DFT-r2SCAN predicts that La3ScIr8 in R3m has an Im ε_inter at ħω = 0.5 eV of 96, an Im ε_inter at ħω = 0.75 eV of 71, an Im ε_inter at ħω = 1 eV of 61, an Im ε_inter at ħω = 1.25 eV of 53, an Im ε_inter at ħω = 1.5 eV of 53 and an Im ε_inter at ħω = 2 eV of 32.
DFT-r2SCAN predicts that Mg2SnPbS2Se2 in Cm (+1% uniaxial strain along [001]) has an elastic strain energy of 0.394 meV/atom and a σ_uniaxial (tensile > 0) of 0.559 GPa.
r2SCAN+rVV10 predicts that ZnCd2Se3 in #44 has a constant-volume specific heat capacity at 298 K of 0.272 J/(g K).
r2SCAN+rVV10 with HSE06 band edges predicts that the zinc selenide (110) (F-43m)/aluminum arsenide (110) (F-43m) heterojunction has a valence band lineup (film measured from the substrate) of -0.53 eV. Experiment gives the interface of AlAs with ZnSe a valence band offset of 0.2 eV (in size, (001) face, Se-rich interface).
DFT-r2SCAN predicts that the (10-10) surface of TiNiSi in P-62m (15.7 Å film) has an electronic density of states near the Fermi level (within about 0.2 eV) of 0.680 states/eV per atom.
SevenNet-l3i5 (machine-learned potential) predicts that Rb2AsOF5 in #107 has a wavenumber of the lowest-lying optical phonon at the Brillouin zone centre (negative if imaginary) of 43.75 cm^-1.
DFT-r2SCAN predicts that amorphous Al0.6Si0.4O1.24N0.31/gallium nitride (remark: a learned potential made the glass) has an insulator density of 2.579 g/cm3 and an electronic contribution to the insulator's dielectric constant of 2.628.
DFT-r2SCAN predicts that Sn3AlZr12 in #123 (remark: metallic, and in good metals electrons carry most of the heat) has a bulk modulus divided by modulus of rigidity of 2.39, a longitudinal acoustic velocity of 4.83 km s⁻¹, a transverse elastic wave velocity v_t of 2.50 km s⁻¹, an average speed of sound of 2.80 km s⁻¹, a Debye temperature θ_D of 298 K and a κ_ph,min of 0.70 W/m-K.
DFT-r2SCAN gives Hf3B2C2 in #166 a mean atomic volume of 11 Å³ per atom.
r2SCAN+rVV10 shifted to the HSE06 gap gives Ca6P3N in #148 a static refractive index n(0) of 2.49, an electronic part of the relative permittivity (ε_el) of 6.21, a real refractive index (589 nm) of 2.87, a zero-frequency electronic birefringence Δn(0) of 0.013, an optical birefringence at 589 nm of 0.028 and a lowest photon energy with direct absorption coefficient α_dir ≥ 1 μm⁻¹ of 2.30 eV.
DFT (LDA) gives C12H10Cl2CdN2O4 in #2 (remark: doubtful) a directional harmonic mean hole mass ⟨1/m_h*⟩⁻¹ of 1.758 m_0.
DFT-PBEsol predicts that Sn4BN3 in #221 has a wavenumber of the lowest-lying optical phonon at the Brillouin zone centre (negative if imaginary) of 31.58 cm^-1.
DFT-r2SCAN predicts that BaSr2Zn3 in P4/mmm has a reflection dip wavelength λ_dip of 530 nm and a reflectivity at the dip of 60 %.
r2SCAN+rVV10 predicts that C8H20ClLiO8 in C2/c has an electron DOS effective mass of 2.8 m_0, an electron effective density of states (Nc) at room temperature of 1.2e+20 cm⁻³, an E_CB2 − E_CB1 of 0.17 eV, an effective mass of holes of 13 m_0, a hole density-of-states effective mass of 13 m_0 and an effective density of states for holes at room temperature of 1.2e+21 cm⁻³.
DFT-r2SCAN gives a (001)-oriented Mo2RuS4 surface in #2 (S termination above S and Ru) a surface relaxation Δz of the outer S atoms (relative to the slab center, outward positive) of 0.01 Å.
r2SCAN+rVV10 predicts that amorphous Nb0.5Ti0.5O2.25 (remark: a learned potential made the glass; this method failed its lab check; its conductivities tend to be low) has an Allen-Feldman thermal conductivity at 100 K of 0.462 W/m-K, an Allen-Feldman thermal conductivity at 150 K of 0.654 W/m-K, an Allen-Feldman thermal conductivity at 200 K of 0.791 W/m-K, an Allen-Feldman thermal conductivity at 250 K of 0.890 W/m-K, an Allen-Feldman thermal conductivity at 400 K of 1.06 W/m-K and an Allen-Feldman thermal conductivity at 500 K of 1.11 W/m-K.
AM05 predicts that rock-salt niobium(IV) carbide has an isotropic shear modulus of 219 GPa, an isotropic modulus of elasticity E of 537 GPa, an isotropic Poisson's ratio of 0.224, a C11 of 727 GPa, a C12 of 123 GPa and a C13 of 123 GPa. Experimentally, NbC (Fm-3m) has a shear modulus of 182 GPa, a Young's modulus of 455 GPa (nanoindentation), a Poisson's ratio of 0.22 (experiment of Brown et al. 1966), a C11 of 620 GPa (rock salt, single crystal) and a C12 of 200 GPa (rock salt, single crystal).
PET-OMAD-S (machine-learned potential) gives Au3TaSe4 in P-43m a mean atomic volume of 28 Å³ per atom.
DFT-r2SCAN gives Fe3MnP2 in #26 a Mn-site V_zz of 1.67 ×10²¹ V/m², a Mn quadrupolar asymmetry parameter η_Q of 0.92, a size of the Mn NMR quadrupolar coupling C_Q of 13.4 MHz and a frequency of the uppermost Mn NQR line of 3.58 MHz.
r2SCAN with HSE06 band edges gives a S-on-Hg antisite (S_{Hg}) in ZnHgS2 in #31 (remark: further charges may be stable) a number of unpaired electrons per defect of charge +2 of 0.00, a number of unpaired electrons per defect of charge +1 of 1, a number of unpaired electrons per defect of charge 0 of 0.00 and a number of unpaired electrons per defect of charge -2 of 0.00.
DFT-r2SCAN predicts that ZnMg2O3 in #63 has a lattice thermal conductivity (κ_xx + κ_yy + κ_zz)/3 at room temperature of 19.34 W/m-K and an average κ_L at room temperature (isotopically pure) of 19.73 W/m-K.
DFT-PBEsol predicts that LaMn2Ge2 in I4/mmm has a ħω_p for each spin channel of 1.1 eV, a N(E_F) per spin of 0.50 per eV per atom, a λ_ep in each spin channel of 0.47 and a transport EPC parameter in each spin channel of 0.50.
DFT-r2SCAN gives LiGdP4O12 in C2/c a mean atomic volume of 12 Å³ per atom.
r2SCAN+rVV10 gives CoGa(110) (Pm-3m) grown on gallium phosphide (110) (F-43m) (remark: this method failed a lab check: work of separation) an interfacial work of separation of 1.58 J m⁻².